DFT results

compound & symmetry & case & functional & remark & result & expt. \\
\hline
Ba2Hf3O8 & C2/m & N on O's site, site 4i at 0.09 0 0.4 & HSE06 & - & charge-state transition level (3+/2+) referenced to the VBM 0.28 eV; charge-state transition level (3+/2+) under the CBM 5.42 eV; charge-state transition level (2+/0) referenced to the VBM 1.54 eV; charge-state transition level (2+/0) under the CBM 4.16 eV; charge-state transition level (0/1−) referenced to the VBM 2.00 eV; charge-state transition level (0/1−) under the CBM 3.70 eV & - \\
rhombohedral strontium hexafluoroplumbate & R-3, rhombohedral & - & HSE06+BSE & - & binding energy E_bind of the lowest momentum-direct exciton 3.325 eV; first bright exciton energy EX 3.284 eV; refractive index at λ = 589 nm from the Bethe–Salpeter equation 1.522 & - \\
cubic Os2TaAl & Fm-3m, cubic & gap: HSE06, wavelength: 365, period: 100, width: 30, height: 200 & Meep, on r²SCAN & a lower bound & wire grid polarizer contrast ratio at 365 nm 65.8 dB & - \\
monoclinic Cd2SnSeS3 & Cm, monoclinic & - & r2SCAN & - & mean high-frequency relative permittivity 5.458; long-wavelength refractive index n∞ averaged over polarisation directions 2.336 & - \\
(103) tetragonal LaOsGe3 surface & I4mm, tetragonal & - & PBEsol & - & surface energy 1.41 J/m2 & - \\
ZnSiAsP & Cc & electrons & r²SCAN+SOC & - & Seebeck coefficient α for a doping density of 1e+18/cm³ at 300 K -435 μV/K; Seebeck coefficient α for a doping density of 1e+19/cm³ at 300 K -252 μV/K; Seebeck coefficient α for a doping density of 1e+20/cm³ at 300 K -122 μV/K; Seebeck coefficient α for a doping density of 1e+21/cm³ at 300 K -34 μV/K & - \\
tetragonal ScFeRh2 & P4/mmm, tetragonal & - & r2SCAN & - & intensity reflection coefficient at 450 nm 54 %; intensity reflection coefficient at 550 nm 52 %; intensity reflection coefficient at 633 nm 59 %; intensity reflection coefficient at 650 nm 59 % & - \\
orthorhombic FeCo3 & Pmmn, orthorhombic & at 7.5 GPa & r2SCAN & - & density of states within about 0.4 eV of the Fermi energy 0.963 states/eV per atom; spin polarization near the Fermi level -28.26 %; maximum spin magnetic moment on a single atom 2.707 μ_B & - \\
orthorhombic FrAuO2 & Cmcm, orthorhombic & - & r²SCAN+rVV10 shifted to the HSE06 gap & - & index of refraction for a-polarized light (589 nm) 1.71; index of refraction for b-polarized light (589 nm) 2.00; refractive index along the c axis at 589 nm 2.14 & - \\
rhombohedral MgTl2Se4 & R-3m, rhombohedral & - & HSE06+D3(BJ) & - & wavenumber of the lowest-lying optical phonon at the Brillouin zone centre (negative if imaginary) 21.83 1/cm & - \\
tetragonal LaRu2Ga2B & P4/mmm, tetragonal & - & r2SCAN & - & absorption cross section per particle volume (C_abs/V) for a small sphere immersed in water, 400 to 700 nm 14 μm²/μm³; absorption cross section per particle volume (C_abs/V) for a small sphere immersed in water, 700 to 1350 nm 6.2 μm²/μm³ & - \\
orthorhombic ytterbium(II) chloride & Pbca, orthorhombic & - & PBE & - & a-axis lattice constant 6.741 Å; b 13.243 Å; cell parameter along the c axis 6.953 Å & a = 6.7, b = 13.18, c = 6.96 Å (diffraction, on the paper's own axes) \\
tetragonal Ba2YCu2InO7 & P4/mmm, tetragonal & - & r²SCAN+U & - & electric field gradient Vzz at Cu -5.27 ×10²¹ V/m²; quadrupole asymmetry parameter for copper 0.00; Cu quadrupolar coupling constant CQ (absolute value) 28.0 MHz; highest ν_NQR(Cu) 14.0 MHz; electric field gradient Vzz at In -34.4 ×10²¹ V/m²; quadrupole asymmetry parameter for indium 0.00 & - \\
K3CrMn2P3 & Cmme & - & r2SCAN & - & net magnetization 0.00 μB per atom & - \\
C6H16N2O6P2Pb & C2/c & - & r²SCAN+SOC & - & r²SCAN bandgap including SOC 3.83 eV & - \\
monoclinic TlSmP2Se6 & P21, monoclinic & - & r2SCAN & - & refractive index nb (E ∥ b) 2.711; refractive index for light polarized at θ = 59° from z and φ = 180° from x 2.723; refractive index for light polarized at θ = 31° from z and φ = 0° from x 2.762 & - \\